crystal & symmetry & case & experimental value & theory & remark & result \\
\hline
Fe2Mn & C2/m & - & - & r²SCAN & - & elastic stiffness constant C46 -5.4 GPa \\
Al2InMn & P4/nmm & - & - & r²SCAN & - & crystallographic density Dx 5.07 g cm⁻³; cohesive energy per atom 3.26 eV per atom; total DOS at the Fermi energy 0.403 per eV per atom \\
ReK3H6 & Fm-3m & - & - & r²SCAN & - & ⟨V_Bader⟩(K) 21.6 Å^3; ⟨V_Bader⟩(Re) 20.4 Å^3; ⟨V_Bader⟩(H) 11.8 Å^3 \\
Zn3Ge7P6 & P-4m2 & - & - & r²SCAN & - & degree of elongation of the equilibrium particle shape 1; Wulff shape flatness 1.07; Wulff area ratio A_{hkl}/A_total for the dominant form 47 %; area-averaged γ of the equilibrium crystal shape (ECS) 0.92 J/m^2; formation energy of a 5-nanometer particle -0.031 eV per atom; Wadell sphericity of the Wulff polyhedron 0.95 \\
calcite-type MgCO3 & - & - & volume = 9.32 Å³/atom (diffraction) & r2SCAN+D4 & - & V/N 9 A^3/atom \\
WTa6Si & Pm-3 & - & - & HSE06 & - & electronic DOS in a window of about ±0.2 eV centered on the Fermi energy 0.529 states/eV per atom; isotropic shear modulus μ (Hill approximation) 96.62 GPa; Young's modulus E in the Hill approximation 252.4 GPa; elastic tensor component C11 355.1 GPa; elastic tensor component C12 148.2 GPa; elastic tensor component C44 92.35 GPa \\
TiPbO3 & C2/c & O self-interstitial (O_i), at the allowed chemical potentials that minimize its formation energy & - & r2SCAN with HSE06 band edges & further charges may be stable & formation energy with the Fermi level at midgap 1.23 eV \\
SnRbS4 & P21/c & - & density = 3.29 g/cm³ (α, monoclinic, calculated from X-ray cell) & r2SCAN+rVV10 & - & shear modulus μ 11.9 GPa; tensile modulus 30.4 GPa; Poisson coefficient 0.28; crystallographic density Dx 3.29 g cm⁻³; bulk modulus B 20.1 GPa; Ranganathan–Ostoja-Starzewski anisotropy index 1.7 \\
PbCa6O8 & Fm-3m & - & - & r²SCAN & - & formation energy from the elements -2.8 eV per atom \\
SnONH & Pnma & (210) surface & - & r2SCAN+rVV10 & - & surface energy σ 1.4 J/m^2 \\
NbLa3O4Se2F2 & Pnma & - & - & r²SCAN & - & number of 2p electrons per oxygen atom in filled states 4.8; centre of gravity of the occupied O 2p states with respect to the top of the valence band -3.79 eV; number of 4p electrons per selenium atom in filled states 4.6; centre of gravity of the occupied Se 4p states with respect to the top of the valence band -1.19 eV; number of 2p electrons per fluorine atom in filled states 5.5; centre of gravity of the occupied F 2p states with respect to the top of the valence band -5.50 eV \\
Nb2GeB & P63/mmc & - & - & r²SCAN & - & D(EF) 0.48 per eV per atom \\
Hf2GaSi & Amm2 & - & - & HSE06 & - & HSE06 bulk modulus 145 GPa; HSE06 shear modulus G 91.2 GPa; Young's modulus calculated with HSE06 226 GPa \\
As17Se78Si5 glass & - & - & - & a learned potential & - & dens. 4.028 g cm⁻³; atomic density 32.029 atoms/nm³; average coordination number 2.272 \\
AgInSe2O8 & C2/m & - & - & r²SCAN & - & wavenumber ν̃ of the most intense IR line 784 1/cm; infrared intensity IIR of the strongest IR-active phonon 1734 km/mol; total infrared absorption intensity 5682 km/mol; wavenumber of the highest-lying longitudinal polar phonon 960 1/cm \\
Rh(111) bonded to Li2O(111) (antifluorite type) & - & - & - & r2SCAN+rVV10 & this method failed a lab check: a work of adhesion's change between two substrates & ideal work of separation (W_sep) 0.77 J/m^2; effective work of adhesion min(W_sep, 2γ_metal) 0.77 J/m^2; wetting angle θ 135 ° \\